Calculated properties

crystal; symmetry; case; functional; result; lab value
Ga8BiAs7; F-43m; neutral As vacancy, site 24g at 0.0 0.25 0.25, As-rich; r2SCAN; ΔE_f 2.95 eV; -
ordered Zn₀.₅Hg₀.₅S; No. 31; +0.75% equibiaxial strain in (001); r2SCAN; lowest optical phonon frequency at Γ (imaginary shown as negative) 15.83 cm^-1; -
Ca₂Sc₄P₃O₂; No. 139; -; r2SCAN; "colour parameter L* 50; a* 4; yellowness (b*) -9; C* 10"; -
AgCrHfS₄; No. 3; -; r2SCAN; "electron density-of-states effective mass 1.8 m₀; effective density of states at the conduction band edge at 300 K 5.8e+19 per cm³; energy of the next same-spin conduction band above the lowest conduction band 0.05 eV; effective mass (holes) 0.81 m₀; density of states effective mass of holes 1.4 m₀; N_V (300 K) 4.3e+19 per cm³"; -
HfNi₅; No. 65; -; r2SCAN; theoretical E_g^SOC 0.00 eV; -
BaCaMg; P4/nmm; -; r2SCAN; "local magnetic moment on Ba 0.09 μ_B; local magnetic moment on Ca 0.08 μ_B; local magnetic moment on Mg 0.04 μ_B"; -
Lu₂O; No. 164; -; r2SCAN; "calculated density 10.93 g cm⁻³; nearest-neighbor distance averaged over all atoms 2.392 angstrom; a-axis length 3.407 angstrom; lattice parameter c 5.532 angstrom; ⟨d⟩ from the Lu site to its 3 NNs 2.392 angstrom"; -
BiO₂; No. 26; -; r2SCAN; atomic volume 17.6 Å³/atom; BiO2 (P21/m): volume 23.80 Å³/atom (298 K, diffraction)